{"compound": "Hf3Ta2Ge3", "space_group": "P63/mcm", "method": "r2SCAN", "energy above hull (E_hull) [meV atom⁻¹]": 15, "cohesive energy E_c [eV atom⁻¹]": 6.49, "density of states at the Fermi energy [per eV per atom]": 0.51, "bare Sommerfeld coefficient [mJ/(mol K²)]": 9.68, "crystal density [g cm⁻³]": 12.86, "spin-orbit-corrected formation energy per atom [eV atom⁻¹]": -0.671}
{"compound": "SrFeAl₃ intermetallic", "space_group": "Pm3̄m, #221", "method": "r2SCAN", "energy above hull (E_hull) [meV atom⁻¹]": 96, "cohesive energy E_c [eV atom⁻¹]": 3.63, "density of states at the Fermi energy [per eV per atom]": 0.20, "bare Sommerfeld coefficient [mJ/(mol K²)]": 2.35, "crystal density [g cm⁻³]": 3.77}
{"compound": "tantalum molybdenum carbide Ta₂Mo₂C₃", "space_group": "C2/m, #12", "method": "r2SCAN", "energy above hull (E_hull) [meV atom⁻¹]": 44, "cohesive energy E_c [eV atom⁻¹]": 7.55, "density of states at the Fermi energy [per eV per atom]": 0.40, "bare Sommerfeld coefficient [mJ/(mol K²)]": 6.51, "crystal density [g cm⁻³]": 11.74, "spin-orbit-corrected formation energy per atom [eV atom⁻¹]": -0.404}
{"compound": "Am2O2At", "space_group": "C2/m", "method": "r2SCAN", "energy above hull (E_hull) [meV atom⁻¹]": 0.0, "density of states at the Fermi energy [per eV per atom]": 0.41, "bare Sommerfeld coefficient [mJ/(mol K²)]": 4.85, "crystal density [g cm⁻³]": 10.35, "spin-orbit-corrected formation energy per atom [eV atom⁻¹]": -2.660}
{"compound": "cobalt telluride Co₅Te₈", "space_group": "P3̄m1, #164", "method": "r²SCAN, quasi-harmonic to first order, at constant pressure, with the electrons' part, if any", "C_P (r²SCAN, T = 300 K) [J/(mol K)]": 316}
{"compound": "titanium iridium aluminum boride Ti₂Ir₅AlB₂", "space_group": "P4/mbm, #127", "method": "r2SCAN", "energy above hull (E_hull) [meV atom⁻¹]": 71, "cohesive energy E_c [eV atom⁻¹]": 6.92, "density of states at the Fermi energy [per eV per atom]": 0.41, "bare Sommerfeld coefficient [mJ/(mol K²)]": 9.6, "crystal density [g cm⁻³]": 14.35, "spin-orbit-corrected formation energy per atom [eV atom⁻¹]": -0.798}
{"compound": "A15 Mo₃Sn", "method": "PBEsol", "linear CTE α_avg (300 K) [ppm/°C]": 6.472, "average Grüneisen parameter at room temperature": 1.883, "molar heat capacity at constant pressure and 300 K [J/(mol K)]": 95.84, "entropy at 298.15 K [J/(mol K)]": 121.84}
{"compound": "barium lanthanum palladium antimonide BaLaPd₂Sb₂", "space_group": "P3̄m1, #164", "method": "r²SCAN+rVV10", "energy above hull (E_hull) [meV atom⁻¹]": 0.0, "cohesive energy E_c [eV atom⁻¹]": 4.65, "density of states at the Fermi energy [per eV per atom]": 0.27, "bare Sommerfeld coefficient [mJ/(mol K²)]": 3.84, "crystal density [g cm⁻³]": 7.38, "spin-orbit-corrected formation energy per atom [eV atom⁻¹]": -1.159}
{"compound": "PdNiP", "space_group": "P-62m", "method": "PBEsol+DMFT", "Sommerfeld coefficient γ [mJ/(mol K²)]": 4.974}
{"compound": "Er₅Ge₃C", "space_group": "P6₃/mcm, #193", "method": "r2SCAN", "energy above hull (E_hull) [meV atom⁻¹]": 15, "density of states at the Fermi energy [per eV per atom]": 0.68, "bare Sommerfeld coefficient [mJ/(mol K²)]": 14.49, "crystal density [g cm⁻³]": 9.13}
{"compound": "Ga₅Al₇ intermetallic", "space_group": "C2/m, #12", "method": "r2SCAN", "energy above hull (E_hull) [meV atom⁻¹]": 91, "cohesive energy E_c [eV atom⁻¹]": 3.19, "density of states at the Fermi energy [per eV per atom]": 0.36, "bare Sommerfeld coefficient [mJ/(mol K²)]": 10.2, "crystal density [g cm⁻³]": 4.50}
{"compound": "hafnium nickel germanide Hf₂Ni₉Ge", "space_group": "R3m, #160", "method": "PBEsol+DMFT at 600 K with a fixed double counting", "magnetic-ion contribution to the states at the poorer edge of the DMFT gap (0 if there is no gap or a wide band sets it) [%]": 0.00, "electronic heat capacity coefficient by DMFT [mJ/(mol K²)]": 19}
{"compound": "L12 titanium trialuminide (TiAl3)", "method": "r2SCAN", "lattice vibrational entropy at 50 K [J/(mol K)]": 2.0, "lattice vibrational entropy at 100 K [J/(mol K)]": 15.6, "lattice vibrational entropy at 200 K [J/(mol K)]": 55.2, "lattice vibrational entropy at 298 K [J/(mol K)]": 87.6, "lattice vibrational entropy at 600 K [J/(mol K)]": 152.4, "lattice vibrational entropy at 1000 K [J/(mol K)]": 202.4, "experiment": "TiAl3 (I4/mmm): standard entropy = 92.4 J/(mol K) (powder, 298.15 K, adiabatic calorimetry)"}
{"compound": "Ca₅PdAg₄ intermetallic", "space_group": "P4/mmm, #123", "method": "r2SCAN", "energy above hull (E_hull) [meV atom⁻¹]": 30, "cohesive energy E_c [eV atom⁻¹]": 2.96, "density of states at the Fermi energy [per eV per atom]": 0.62, "bare Sommerfeld coefficient [mJ/(mol K²)]": 14.6, "crystal density [g cm⁻³]": 5.06}
{"compound": "Ba₁₂RhPt₅ intermetallic", "space_group": "C2/m, #12", "method": "r²SCAN+rVV10", "energy above hull (E_hull) [meV atom⁻¹]": 1, "cohesive energy E_c [eV atom⁻¹]": 4.10, "density of states at the Fermi energy [per eV per atom]": 0.40, "bare Sommerfeld coefficient [mJ/(mol K²)]": 16.9, "crystal density [g cm⁻³]": 5.74, "spin-orbit-corrected formation energy per atom [eV atom⁻¹]": -0.544}
{"compound": "Hf₄AuC₂S", "space_group": "P6̄m2, #187", "method": "r2SCAN", "energy above hull (E_hull) [meV atom⁻¹]": 36, "cohesive energy E_c [eV atom⁻¹]": 7.01, "density of states at the Fermi energy [per eV per atom]": 0.55, "bare Sommerfeld coefficient [mJ/(mol K²)]": 10.32, "crystal density [g cm⁻³]": 12.83, "spin-orbit-corrected formation energy per atom [eV atom⁻¹]": -1.136}
{"compound": "rubidium silver palladium fluoride RbAgPdF₅", "space_group": "Imma, #74", "method": "r2SCAN", "energy above hull (E_hull) [meV atom⁻¹]": 55, "cohesive energy E_c [eV atom⁻¹]": 3.34, "density of states at the Fermi energy [per eV per atom]": 0.23, "bare Sommerfeld coefficient [mJ/(mol K²)]": 4.32, "crystal density [g cm⁻³]": 4.82}
{"compound": "Cu3Au-type TiIr₃", "method": "r2SCAN", "lowest zone-center optical phonon frequency (negative if imaginary) [cm⁻¹]": 130.0, "linear CTE α_avg (300 K) [ppm/°C]": 6.705, "average Grüneisen parameter at room temperature": 2.318, "molar heat capacity at constant pressure and 300 K [J/(mol K)]": 97.52, "entropy at 298.15 K [J/(mol K)]": 132.04}
{"compound": "BaRh₂In₂ intermetallic", "space_group": "Fddd, #70", "method": "r2SCAN", "energy above hull (E_hull) [meV atom⁻¹]": 10, "cohesive energy E_c [eV atom⁻¹]": 4.06, "density of states at the Fermi energy [per eV per atom]": 0.10, "bare Sommerfeld coefficient [mJ/(mol K²)]": 1.20, "crystal density [g cm⁻³]": 7.67}
{"compound": "VNiRuPt intermetallic", "space_group": "Pmmm, #47", "method": "r2SCAN", "energy above hull (E_hull) [meV atom⁻¹]": 18, "cohesive energy E_c [eV atom⁻¹]": 5.67, "density of states at the Fermi energy [per eV per atom]": 0.61, "bare Sommerfeld coefficient [mJ/(mol K²)]": 5.72, "crystal density [g cm⁻³]": 12.84, "spin-orbit-corrected formation energy per atom [eV atom⁻¹]": -0.341}
{"compound": "mercury manganese telluride HgMnTe₂", "space_group": "R3m, #160", "method": "r²SCAN+rVV10", "lattice vibrational entropy at 50 K [J/(mol K)]": 54.8, "lattice vibrational entropy at 100 K [J/(mol K)]": 104.0, "lattice vibrational entropy at 200 K [J/(mol K)]": 165.6, "lattice vibrational entropy at 298 K [J/(mol K)]": 204.0, "lattice vibrational entropy at 600 K [J/(mol K)]": 272.4, "lattice vibrational entropy at 1000 K [J/(mol K)]": 323.2}
{"compound": "La₃Ni₂In₃ intermetallic", "space_group": "P6̄2m, #189", "method": "r2SCAN", "energy above hull (E_hull) [meV atom⁻¹]": 96, "cohesive energy E_c [eV atom⁻¹]": 4.01, "density of states at the Fermi energy [per eV per atom]": 0.74, "bare Sommerfeld coefficient [mJ/(mol K²)]": 13.92, "crystal density [g cm⁻³]": 7.27}
{"compound": "titanium bismuth arsenide Ti₆Bi₂As", "space_group": "P6̄2m, #189", "method": "r2SCAN", "energy above hull (E_hull) [meV atom⁻¹]": 30, "cohesive energy E_c [eV atom⁻¹]": 4.40, "density of states at the Fermi energy [per eV per atom]": 0.85, "bare Sommerfeld coefficient [mJ/(mol K²)]": 18.09, "crystal density [g cm⁻³]": 7.71, "spin-orbit-corrected formation energy per atom [eV atom⁻¹]": -0.427}
{"compound": "La₂GdMg₃Ir₂Pd", "space_group": "Amm2, #38", "method": "r2SCAN", "energy above hull (E_hull) [meV atom⁻¹]": 3, "cohesive energy E_c [eV atom⁻¹]": 4.59, "density of states at the Fermi energy [per eV per atom]": 0.59, "bare Sommerfeld coefficient [mJ/(mol K²)]": 12.51, "crystal density [g cm⁻³]": 8.28, "spin-orbit-corrected formation energy per atom [eV atom⁻¹]": -0.649}